Simulation summary

Task: estimate the r2SCAN result for HfPd5P (space group P4/mmm).
Answer: plasma frequency 2.91 eV, rms Fermi velocity 3.48 ×10⁵ m/s, resistivity times mean free path 23.3 ×10⁻¹⁶ Ω m², lowest plasma frequency 2.86 eV, highest plasma frequency 2.94 eV and resistivity times mean free path along best axis 21.0 ×10⁻¹⁶ Ω m²

Task: estimate the r2SCAN result for monoclinic SrSiP2 (space group C2/c, no. 15).
Answer: energy above hull 0.0 meV/atom, cohesive energy 4.15 eV/atom and density 3.20 g/cm³

Q: What does r2SCAN give for Cs4BaSr3Sb3AsO12 (space group P3)?
A: The density is 4.86 g/cm³, the energy above competing phases is -9 meV/atom and the cohesive energy is 4.45 eV/atom.

Q: What does HSE06 give for cubic Y-Rh-Pt-Zn compound YRhPtZn (space group F-43m, no. 216) (remark: without LO-TO splitting)?
A: The top optical phonon is 200 cm⁻¹.

Task: estimate the r2SCAN result for cubic germanium(IV) nitride (Ge3N4) (space group I-43d, no. 220).
Answer: vibrational free energy (50 K) 88 meV/atom, vibrational free energy (100 K) 88 meV/atom, vibrational free energy (200 K) 82 meV/atom, vibrational free energy (298 K) 70 meV/atom, vibrational free energy (600 K) 3 meV/atom and vibrational free energy (1000 K) -139 meV/atom

Q: What does HSE06 give for orthorhombic U(PO4)F (space group Pnma, no. 62)?
A: The computed band gap is 3.4 eV.

Task: estimate the r2SCAN shifted to the HSE06 gap result for monoclinic lithium cerium thulium selenide Li2CeTmSe4 (space group P2/m, no. 10) (remark: 4f levels left out).
Answer: computed onset above band gap 0.25 eV, onset of direct absorption at 10 per μm 4.69 eV, direct absorption at 589 nm 0.00 per μm and efficiency of an ideal solar cell 0.5 μm thick by direct absorption 7.5 %

Q: What does HSE06 give for a H interstitial defect (H(i)) in rhombohedral gallium aluminum oxide GaAlO3 (space group R32, no. 155)?
A: The transition level above valence band (+1/-1) is 5.17 eV and the transition level below conduction band (+1/-1) is 0.86 eV.

Q: What does PET-MAD-S 1.6+D3(BJ) (machine-learned potential) give for tetragonal ordered Cs0.5Na0.5MgP (space group P4mm, no. 99)?
A: The energy of formation is -0.8 eV per atom.

Task: estimate the r2SCAN result for Ba2Pd5Ga4 (space group Fmmm).
Answer: reflectance (450 nm) 40 %, reflectance (550 nm) 58 %, reflectance (633 nm) 63 % and reflectance (650 nm) 63 %

Q: What does PBEsol give for monoclinic In3AsS3 (space group P21/m, no. 11)?
A: The mean distance from the In site to its first shell of neighbours is 2.762 Å.

Task: estimate the r2SCAN result for orthorhombic lanthanum platinum telluride La4Pt3Te (space group Cmcm, no. 63).
Answer: density 9.53 g/cm³, energy above competing phases 54 meV/atom, cohesive energy 5.74 eV/atom and states at Fermi level 0.70 per eV per atom

Task: estimate the r2SCAN result for monoclinic Dy3SbO3 (space group C2/m, no. 12) (remark: 4f levels left out).
Answer: energy above hull 34 meV/atom, density 8.47 g/cm³ and formation energy with spin-orbit coupling -3.146 eV/atom

Task: estimate the r2SCAN+rVV10 result for monoclinic thallium uranium tin selenide Tl3USn2Se6 (space group C2/m, no. 12).
Answer: hole mass (at 11° from [10−1]) 0.56 m_e, hole mass (along b) 0.79 m_e and hole mass (at 8° from [101]) 1.7 m_e

Q: What does r2SCAN+SOC give for conduction electrons in orthorhombic NaAlP2S6 (space group Fdd2, no. 43)?
A: The Seebeck coefficient at 900 K (doping 1e+18 per cm³) is -659 μV/K, the Seebeck coefficient at 900 K (doping 1e+19 per cm³) is -461 μV/K, the Seebeck coefficient at 900 K (doping 1e+20 per cm³) is -264 μV/K and the Seebeck coefficient at 900 K (doping 1e+21 per cm³) is -79 μV/K.

Task: estimate the r2SCAN result for cubic Mg-Ni-Rh-Zn compound MgNiRhZn (space group F-43m, no. 216) (remark: metallic, and in good metals electrons carry most of the heat).
Answer: bulk over shear modulus 2.22, longitudinal sound speed 5.45 km/s, transverse sound speed 2.89 km/s, mean sound speed 3.23 km/s, Debye temperature 407 K and minimum lattice thermal conductivity 1.1 W/(m K)

Q: What does r2SCAN give for LaTiAsO2 (space group Cmcm)?
A: The electrons per atom (filled shells, La 5d) is 1.3, the band centre from the Fermi level (filled shells, La 5d) is -4.13 eV, the electrons per atom (filled shells, La 4f) is 0.2, the band centre from the Fermi level (filled shells, La 4f) is -3.08 eV, the electrons per atom (filled shells, Ti 3d) is 2.4 and the band centre from the Fermi level (filled shells, Ti 3d) is -3.36 eV.

Task: estimate the r2SCAN+U result for Cu3Mn2F12·12H2O (space group P-1).
Answer: energy above hull 0.0 meV/atom and density 2.73 g/cm³

Q: What does r2SCAN give for rhombohedral calcium lanthanum sulfide CaLaS2 (space group R-3m, no. 166)?
A: The volume is 24 Å³ per atom.

Task: estimate the r2SCAN+rVV10 result for the TiAl(101)/Si3N4(0001) (α-silicon nitride structure) interface.
Answer: spacing 1.49 Å

Task: estimate the r2SCAN result for hexagonal Y-Ni-Al compound YNi2Al3 (space group P6/mmm, no. 191).
Answer: mean interband ε2 from 800 to 2500 nm 21

Task: estimate the r2SCAN+SOC result for rhombohedral strontium zirconium nitride SrZrN2 (space group R-3m, no. 166) (remark: The undoped crystal's own electrons and holes change the coefficient by 10 μV/K or more up to 10¹⁸ per cm³ at 600 K and up to 10¹⁹ at 900 K, and the second set's often at heavier doping and lower temperature too. Those values, of which some even have their sign reversed, hang on the gap, and on giving electrons and holes the same relaxation time. r2SCAN usually makes a gap too narrow. HSE06 gives these bands a gap of 1.15 eV).
Answer: undoped Seebeck coefficient (300 K) -401 μV/K, undoped Seebeck coefficient (600 K) -244 μV/K and undoped Seebeck coefficient (900 K) -192 μV/K

Task: estimate the r2SCAN+rVV10 result for monoclinic Ba-Sr-Ir compound BaSr2Ir (space group Cm, no. 8).
Answer: field gradient Vzz (Ba) 2.07 ×10²¹ V/m², quadrupole coupling size (Ba) 11.8 MHz and highest NQR line (Ba) 6.00 MHz

Q: What does r2SCAN give for Mn7SnN2 (space group P4/mmm)?
A: The net spin moment (with spin-orbit coupling) is 2.78 μB per formula unit.

Q: What does r2SCAN give for the (310) cubic tantalum antimonide Ta3Sb surface (space group Pm-3n, no. 223)?
A: The surface energy is 2.2 J/m².

Task: estimate the r2SCAN+U result for orthorhombic CsVO(PO4) (space group P212121, no. 19).
Answer: field gradient Vzz (Cs) -3.54 ×10²¹ V/m², field gradient's asymmetry (Cs) 0.73, quadrupole coupling size (Cs) 0.294 MHz, highest NQR line (Cs) 0.059 MHz, field gradient Vzz (V) 8.05 ×10²¹ V/m² and field gradient's asymmetry (V) 0.06

Q: What does r2SCAN+rVV10 give for SrAl2SiS6 (space group C2/c)?
A: The electrons per atom (filled shells, Al 3p) is 1.6, the electrons per atom (filled shells, Si 3p) is 2.2, the electrons per atom (filled shells, S 3p) is 4.8 and the band centre from the valence band top (filled shells, S 3p) is -2.33 eV.

Task: estimate the HSE06+D3 result for monoclinic C2H5O3Re (space group P21/c, no. 14) (under 3 GPa).
Answer: lattice constant a 6.115 Å, lattice constant b 4.786 Å, lattice constant c 14.95 Å, density 4.173 g/cm³, mean distance to the nearest neighbour 1.312 Å and shortest distance from O to its first shell of neighbours 1.703 Å
Experimentally, C2H5O3Re (P21/c) has a = 6.421 Å (single crystal, 150 K, single-crystal X-ray diffraction, on the paper's own axes).

Task: estimate the r2SCAN result for AuRh3 (space group P-6m2).
Answer: volume 15 Å³ per atom

Q: What does revPBE0 give for orthorhombic aluminium niobate (AlNbO4) (space group Pnc2, no. 30) (ε_[100] = +2.4%, uniaxial)?
A: The computed band gap is 5.4 eV.

Q: What does r2SCAN+rVV10 give for a film of Cmcm MgTi2O5(001) on P-3m1 Nd2O3(0001)?
A: The work of separation is 1.77 J/m², the shortest distance across is 1.83 Å and the interface dipole is 0.647 eV.

Task: estimate the HSE06+SOC result for electrons in YIn(PO4)2 (space group I-4m2).
Answer: highest power factor over relaxation time (300 K) 3.0 ×10¹⁰ W/(m K² s), highest power factor over relaxation time (600 K) 8.3 ×10¹⁰ W/(m K² s) and highest power factor over relaxation time (900 K) 15 ×10¹⁰ W/(m K² s)